When ScBi2SeS3Cl in Cm, No. 8 is calculated with hybrid DFT (HSE06), the computed smallest direct gap is 2.870 eV.

We ran DFT (r2SCAN) on Nd2ThPN5 in I4/mcm (remark: 4f levels left out) and found that its computed band gap is 1.51 eV.

When SrPb2MnCl8 in P2/m, No. 10 is calculated with r2SCAN+U+rVV10, the CBM effective mass is 0.93 m₀.

We ran r2SCAN+SOC on TaPtS5 in Cmcm, No. 63 (remark: The undoped crystal's own electrons and holes change the coefficient by 10 μV/K or more up to 10²⁰ per cm³ at 300 K, up to 10²¹ at 600 K and up to 10²¹ at 900 K, and the second set's often at heavier doping and lower temperature too. Those values hang on the overlap, and on giving electrons and holes the same relaxation time. r2SCAN can close a real gap. HSE06 gives these bands no gap) and found that its intrinsic S at 300 K is 4 μV K⁻¹.

We ran DFT (r2SCAN) on Co5Zn in C2/m, No. 12 and found that its G is 75.4 GPa, its tensile modulus is 200 GPa, its Poisson's coefficient ν is 0.32, its ρ is 8.90 g/cm3, its bulk modulus is 189 GPa and its universal elastic anisotropy index is 4.2.

We ran DFT (r2SCAN) on Ba2TaO3N in Immm and found that its distance between the nearest tantalum and oxygen atoms is 2.03 Å, its distance between the nearest tantalum and nitrogen atoms is 2.06 Å and its distance between the nearest barium and oxygen atoms is 2.75 Å.

We ran DFT (PBEsol) on AuCu in R-3m and found that its average DOS within approximately ±0.2 eV of the Fermi level is 0.308 states/eV per atom, its average Fermi velocity is 11.10 10⁵ m/s, its Drude plasma energy ħω_p averaged over directions is 8.543 eV, its in-plane Drude plasma frequency is 8.595 eV, its c-axis Drude plasma frequency is 8.436 eV and its ρ0λ averaged over transport directions is 7.776 10⁻¹⁶ Ω m².

We ran DFT (r2SCAN) on Mg2ZrRh4Ge in P4/mmm, No. 123 (remark: metallic, and in good metals electrons carry most of the heat) and found that its κel at 300 K from the Wiedemann–Franz relation is 50 W m-1 K-1, its bulk modulus divided by modulus of rigidity is 2.49, its longitudinal sound velocity is 5.51 km/s, its speed of sound (transverse waves) is 2.82 km/s, its average sound speed v_avg is 3.16 km/s, its ΘD is 381 K and its minimum lattice thermal conductivity is 1.0 W m-1 K-1.

When a Rb3BaSrTaO6(10-1) slab in C2, No. 5 is calculated with DFT (r2SCAN), the surface semilocal IP is 3.47 eV and the surface electron affinity (semilocal DFT) is -0.04 eV.

When Sc2H4S in R-3m, No. 166 is calculated with DFT (r2SCAN), the Re εr at 633 nm wavelength is 8.5 and the imaginary part of the relative permittivity at 633 nm is 3.5.

When Be on Ga's site next to a vacancy of Ga in CuAu-I ordered InGaAs2 in P-4m2 (an ordered alloy) is calculated with hybrid DFT (HSE06) (remark: Be_Ga–v_Ga(0) can rearrange into a lower defect; the host may rearrange around Be_Ga–v_Ga(0); Be_Ga–v_Ga can rearrange into a lower defect), the net spin moment at charge 0 is 0 Bohr magnetons.

When a neutral Rh vacancy defect (5-fold site) in Ca2Rh3AlSi4 in P-4m2, No. 115 (30-atom cell) is calculated with DFT (r2SCAN), the average DOS within approximately ±0.4 eV of the Fermi level is 0.438 states/eV per atom.

We ran DFT (r2SCAN) on K3NpZr2S6 in C2/m and found that its plasma energy ħω_p is 1.46 eV, its root-mean-square Fermi velocity is 3.25 ×10⁵ m/s, its ρλ is 77.4 ×10⁻¹⁶ Ω m², its lowest Drude plasma frequency is 0.56 eV, its Drude plasma energy (maximum over directions) is 2.39 eV and its product of resistivity and electron mean free path along the most favourable axis is 29.3 ×10⁻¹⁶ Ω m².

When GdVO3 in Pc, No. 7 is calculated with r2SCAN+U, the energy above hull (E_hull) is 196 meV atom⁻¹ and the ρ is 7.09 g/cm3. When GdVO3 (perovskite, Pnma) is measured, the density is 7.41 g/cm³ (from unit-cell volume).

We ran optB86b-vdW on CsCuScTe3 in Cmcm and found that its formation enthalpy is -0.90 eV/atom.

When Ca3Y5 in P4/mmm is calculated with DFT (r2SCAN), the bulk modulus B is 28 GPa.

When Fe4Rh5Zn in P4/mmm, No. 123 is calculated with PET-OMat-S (machine-learned potential), the lowest q = 0 optical phonon frequency ν_opt (minus sign if imaginary) is 69.75 cm^-1.

When Ca2NiIr4Ge3 in P-4m2, No. 115 is calculated with DFT (r2SCAN), the net spin moment is 0.03 μB/atom.

When Ti5NbC3N3 in P3m1 is calculated with mBEEF, the average DOS within approximately ±0.4 eV of the Fermi level is 0.332 states/eV per atom.

We ran DFT (r2SCAN) on silver gallium germanium sulfide in I-4, No. 82 and found that its C16 is -1.1 GPa.

When ZnSn in P63/mmc is calculated with DFT (r2SCAN), the Im ε_inter at ħω = 0.5 eV is 104, the Im ε_inter at ħω = 0.75 eV is 82, the Im ε_inter at ħω = 1 eV is 91, the Im ε_inter at ħω = 1.25 eV is 39, the Im ε_inter at ħω = 1.5 eV is 23 and the Im ε_inter at ħω = 2 eV is 14.

When Be2SiO4 in Pc is calculated with evGW0, the computed band gap is 10.02 eV. Experimentally, Be2SiO4 (R-3) has a band gap of 8.5 eV (single crystal, 300 K, estimate from VUV reflection and luminescence excitation spectra).

When BaP in Pbca, No. 61 (at 600 K) is calculated with r2SCAN+rVV10, the third-order force as a percentage of the second-order force for classical thermal displacements is 29, the % of heat-carrying phonon scattering from 4ph processes is 12 and the percentage of lattice thermal conductivity from wave-like tunnelling is 12.

We ran r2SCAN+SOC on holes in Ag2CdSiTeSe3 in Cm, No. 8 (remark: The undoped crystal's own electrons and holes change the coefficient by 10 μV/K or more up to 10¹⁸ per cm³ at 600 K and up to 10¹⁹ at 900 K, and the second set's often at heavier doping and lower temperature too. Those values, of which some even have their sign reversed, hang on the gap, and on giving electrons and holes the same relaxation time. r2SCAN usually makes a gap too narrow. HSE06 gives these bands a gap of 1.20 eV) and found that its thermopower at 300 K for a doping level of 1e+18 cm⁻³ is 609 μV K⁻¹, its thermopower at 300 K for a doping level of 1e+19 cm⁻³ is 412 μV K⁻¹, its thermopower at 300 K for a doping level of 1e+20 cm⁻³ is 220 μV K⁻¹ and its thermopower at 300 K for a doping level of 1e+21 cm⁻³ is 52 μV K⁻¹.